Compound  Symmetry  System  Method  Remark  Result  observed
SnS grown at 500 °C (anion share 1) with Na at a doping level of 10^19.7 cm⁻³  -  -  HSE (33% exact exchange) defect energies in mass action  in holes, at the solubility limit  log₁₀(doping limit/cm⁻³) 19.78  -
SrAgBi  P6_3/mmc  -  r2SCAN+rVV10  -  total magnetic moment per atom 0.00 μ_B/atom  -
CsFe2AsS  I4mm  -  DFT (r2SCAN)  -  mean atomic volume 23.2 Å³ per atom  -
3C-gallium phosphide  -  at 8 GPa  MS2  -  calculated VBM–CBM gap 1.79 eV  GaP (zincblende, F-43m) at ambient pressure: band gap 2.25 eV (indirect)
KEuO2  R-3m  -  DFT (r2SCAN)  -  volumetric mass density 5.49 g cm⁻³; energy above the convex hull of competing phases -162 meV per atom; cohesion energy 4.74 eV atom⁻¹  density 5.47 g/cm³ (α-NaFeO2 type, powder, directly measured, not X-ray density)
Zr3ON3Br  Cmcm  -  r2SCAN+rVV10  -  mean atomic volume 15.1 Å³ per atom  -
arsenic  Pm-3m  -  a learned potential, on a structure that the potential relaxed and DFT didn't  -  volume after relaxation with a machine-learning interatomic potential instead of DFT 19.45 Å³ per atom; formation energy from a machine-learning potential on its own relaxed structure without DFT relaxation 0.123 eV atom⁻¹; machine-learned force field energy above the hull of competing phases (MLFF-optimised geometry, not optimised by DFT) 123 meV per atom  As (R-3m): volume 21.52 Å³/atom (299 K, diffraction); As (γ, yellow): formation enthalpy 3.53 kcal/mol (298 K, relative to α gray As)
NaTl3Cl4  Pm-3m  -  DFT (r2SCAN)  -  high-frequency dielectric constant ε∞ 3.75; lowest optic-mode frequency ω_opt,min -67 1/cm; frequency of the highest optical mode at the Γ point (LO–TO splitting included) 180 1/cm  -
MgHgO2  P63/mmc  -  r2SCAN+rVV10  -  formation energy -1.74 eV atom⁻¹  -
400 °C-annealed GaAs with a GaSb content of 8% and zinc doping of 10^16.1 cm⁻³ (growth conditions: 500 °C, anion share 0.2, 10^−1 bar hydrogen)  -  -  VASP (PBEsol with hybrid band edges)  -  log₁₀(p/cm⁻³) 16.10; acceptor depth 0.0214 eV; dopant supersaturation -0.789 eV  -
hBN with C on B(-1,0) B(0,0) B(1,0) B(1,1) N(-1,-1) N(0,-1) N(1,0) and Be on B(0,1) at (0, +1)% strain  -  -  ΔSCF with r2SCAN  -  T1 energy above the ground state 2.54 eV  -
bismuth pentafluoride  I4/m  -  derived from G0W0@HSE06  -  G₀W₀ quasiparticle gap opening relative to HSE06 2.29 eV  -
HfTaNbN3  I4mm  -  DFT (PBEsol)  -  frequency of the lowest Γ-point optical mode (negative values denote imaginary frequencies) 90.56 1/cm  -
Sr2Lu4ZnO9  C2/m  -  DFT (r2SCAN)  -  volumetric mass density 8.20 g cm⁻³; energy above the convex hull of competing phases 46 meV per atom; cohesion energy 6.33 eV atom⁻¹  -
CaCd2Al2  I4/mmm  -  DFT (r2SCAN)  -  volumetric mass density 4.72 g cm⁻³; energy above the convex hull of competing phases 32 meV per atom; cohesion energy 2.49 eV atom⁻¹; electronic density of states at the Fermi level N(EF) 0.29 per eV per atom  -
Ba2ThAs2  R-3m  -  r2SCAN+rVV10  -  volumetric mass density 5.62 g cm⁻³; energy above the convex hull of competing phases 52 meV per atom; cohesion energy 4.67 eV atom⁻¹; electronic density of states at the Fermi level N(EF) 0.55 per eV per atom  -